Computed values

compound & space group & case & method & remark & result & measured \\
\hline
WMoRu$_5$Ir & #38 & - & PBEsol+DMFT & - & γ 16.232 mJ/(mol K²) & - \\
co-substituted Au$_3$In (Cu on 4/18 Au sites, Sn on 1/6 In sites) & - & - & r²SCAN & - & excess volume relative to the pure elements -5.72 %; formation enthalpy -0.111 eV/atom; signed distance to the convex hull of competing phases (negative if stable) 0.038 eV/atom & - \\
HfZr2Ga9 & P4/mmm & - & r²SCAN & - & distance to the convex hull 43 meV atom⁻¹; cohesive energy E$_c$ 4.05 eV atom⁻¹; DOS at E$_F$ 0.37 per eV per atom; γ$_{band}$ 10.6 mJ/(mol K²); theoretical density 8.04 g/cm^3; formation energy with SOC -0.441 eV atom⁻¹ & - \\
FeIr2 & Fmmm & - & PBEsol+DMFT & - & γ 17.511 mJ/(mol K²) & - \\
Ag$_2$BeSnS$_4$ & #82 & - & r²SCAN & - & heat capacity at constant volume (50 K) 61.6 J/(mol K); heat capacity at constant volume (100 K) 106.4 J/(mol K); heat capacity at constant volume (200 K) 156.8 J/(mol K); heat capacity at constant volume (298 K) 176.8 J/(mol K); heat capacity at constant volume (600 K) 192.8 J/(mol K); heat capacity at constant volume (1000 K) 196.8 J/(mol K) & - \\
Ta$_2$Cr$_3$B$_4$ & #14 & - & r2SCAN+DMFT at 600 K with a fixed double counting & - & magnetic-ion character at the poorer band edge in DMFT, set to 0 if gapless or if a wide band determines the gap 0.00 %; electronic heat capacity coefficient by DMFT 11.34 mJ/(mol K²) & - \\
PtAl with Ni on 2 of 12 Pt sites and Ga on 2 of 12 Al sites & - & - & r²SCAN & - & excess volume relative to the pure elements -8.21 %; formation enthalpy -0.968 eV/atom; signed distance to the convex hull of competing phases (negative if stable) 0.024 eV/atom & - \\
Nb3VMn2 & P4/mmm & - & r²SCAN & - & distance to the convex hull 111 meV atom⁻¹; cohesive energy E$_c$ 5.04 eV atom⁻¹; DOS at E$_F$ 0.56 per eV per atom; γ$_{band}$ 7.86 mJ/(mol K²); theoretical density 8.28 g/cm^3 & - \\
NbS & #187 & - & PBEsol+DMFT & - & γ 3.692 mJ/(mol K²) & - \\
WPt$_2$Co & #63 & - & PBEsol+DMFT & - & γ 16.096 mJ/(mol K²) & - \\
Sc$_2$ZnSn & #123 & - & r²SCAN & - & distance to the convex hull 99 meV atom⁻¹; cohesive energy E$_c$ 3.72 eV atom⁻¹; DOS at E$_F$ 0.57 per eV per atom; γ$_{band}$ 5.36 mJ/(mol K²); theoretical density 5.57 g/cm^3; formation energy with SOC -0.523 eV atom⁻¹ & - \\
IrSe$_2$ & #62 & - & r²SCAN & - & distance to the convex hull 33 meV atom⁻¹; cohesive energy E$_c$ 4.44 eV atom⁻¹; DOS at E$_F$ 0.25 per eV per atom; γ$_{band}$ 1.77 mJ/(mol K²); theoretical density 9.75 g/cm^3; formation energy with SOC -0.380 eV atom⁻¹ & - \\
Sc$_7$Ni$_2$Te$_2$ & #44 & uniaxial strain ε = +1.5% along [100] & PBEsol+DMFT & - & γ 25.63 mJ/(mol K²) & - \\
Ba$_2$UTaS$_6$ & #166 & - & r2SCAN+rVV10 & - & distance to the convex hull 62 meV atom⁻¹; cohesive energy E$_c$ 5.62 eV atom⁻¹; DOS at E$_F$ 0.22 per eV per atom; γ$_{band}$ 5.1 mJ/(mol K²); theoretical density 5.76 g/cm^3; formation energy with SOC -1.898 eV atom⁻¹ & - \\
scheelite HfGeO$_4$ & - & - & PBEsol & - & average linear CTE at room temperature 4.368 ppm/°C; Gruneisen gamma at room temperature 1.042; C$_p$ at room temperature 108.72 J/(mol K); 298.15 K entropy 101.16 J/(mol K) & - \\
BaMn$_2$NP & #63 & 7.5 GPa & PBEsol+DMFT & not the ground state & γ 59.65 mJ/(mol K²) & - \\
Pd$_5$AuAl & #123 & - & r²SCAN & - & distance to the convex hull 81 meV atom⁻¹; cohesive energy E$_c$ 4.27 eV atom⁻¹; DOS at E$_F$ 0.45 per eV per atom; γ$_{band}$ 7.49 mJ/(mol K²); theoretical density 11.37 g/cm^3; formation energy with SOC -0.337 eV atom⁻¹ & - \\
ZrPd$_8$Al$_2$ & #71 & - & r²SCAN & - & distance to the convex hull 55 meV atom⁻¹; cohesive energy E$_c$ 4.87 eV atom⁻¹; DOS at E$_F$ 0.35 per eV per atom; γ$_{band}$ 9.0 mJ/(mol K²); theoretical density 9.71 g/cm^3 & - \\
Nb$_5$TcNi$_2$B$_6$ & #8 & element: Tc & a learned potential, harmonic, on a structure that the potential relaxed and DFT didn't & - & ω$_{upper}$/ω$_{lower}$ of the lowest phonon gap (MLIP, 1 if none) 1.31; ZPE (MLIP) 67.1 meV atom⁻¹; vibrational entropy at 298 K from a machine-learning potential 245 J/(mol K); average vibrational frequency of Tc from a machine-learning potential 190 cm⁻¹; one-dimensional root-mean-square displacement of technetium at 298 K (MLIP) 0.052 angstrom & - \\
ordered Cd$_{0.5}$Zn$_{0.5}$GeP$_2$ & #82 & - & r²SCAN & - & heat capacity at constant volume (50 K) 22.8 J/(mol K); heat capacity at constant volume (100 K) 47.6 J/(mol K); heat capacity at constant volume (200 K) 77.2 J/(mol K); heat capacity at constant volume (298 K) 88.0 J/(mol K); heat capacity at constant volume (600 K) 96.8 J/(mol K); heat capacity at constant volume (1000 K) 98.8 J/(mol K) & - \\
Sc$_4$Os$_3$Ru$_3$Co$_2$ & #166 & 1/1 SL & PBEsol+DMFT & - & γ 32.10 mJ/(mol K²) & - \\
cubic KTaO$_3$ & - & initially P4mm & LDA & - & average linear CTE at room temperature 4.337 ppm/°C; Gruneisen gamma at room temperature 1.065; C$_p$ at room temperature 100.55 J/(mol K); 298.15 K entropy 108.10 J/(mol K) & linear thermal expansion coefficient = 6.7 10⁻⁶/K (cubic perovskite, single crystal), Grüneisen parameter = 1.4 (cubic perovskite, 298 K), heat capacity = 100 J/(mol K) (powder, 303.15 K, differential scanning calorimetry) \\
amorphous Ta71Ti17Ge12 oxide & - & - & r2SCAN+rVV10 & a learned potential made the glass & S$_{vib}$(300 K) 2.38 k_B per atom; ZPE 73.3 meV atom⁻¹ & - \\
Ba$_2$LaFeO$_6$ & #225 & - & r2SCAN+U & - & entropy of lattice vibrations at 50 K 26 J/(mol K); entropy of lattice vibrations at 100 K 82 J/(mol K); entropy of lattice vibrations at 200 K 182 J/(mol K); entropy of lattice vibrations at 298 K 260 J/(mol K); entropy of lattice vibrations at 600 K 418 J/(mol K); entropy of lattice vibrations at 1000 K 541 J/(mol K) & - \\